* Na3NdBi2 in P-3m1: r2SCAN+rVV10 volume 28.4 Å3/atom
* NbRhSn in F-43m: r2SCAN+rVV10 volume 19.4 Å3/atom [expt.: volume = 19.21 Å³/atom (diffraction)]
* cubic niobium antimonide Nb3Sb in Pm-3n: rev-vdW-DF2 volume 18.3 Å3/atom [expt.: volume = 18.24 Å³/atom (diffraction)]
* tetragonal Na3SbS4: r²SCAN volume 23.3 Å3/atom [expt.: volume = 23.39 Å³/atom (diffraction)]
* B2 YZn in Pm-3m, +1.5% uniaxial strain parallel to [001]: r²SCAN volume 22.8 Å3/atom [expt.: unstrained YZn (Pm-3m): volume = 22.90 Å³/atom (diffraction)]
* tetragonal barium copper selenide BaCu2Se2 in I4/mmm, -1.5% (001) biaxial strain: r²SCAN volume 21.2 Å3/atom [expt.: unstrained BaCu2Se2 (I4/mmm): volume = 21.52 Å³/atom (diffraction)]
* Zr2MoC in P63/mmc: PET-OMat-S (machine-learned potential) volume 16.4 Å3/atom
* hexagonal iron tin antimonide Fe12Sn3Sb in P-6m2: r²SCAN volume 14.2 Å3/atom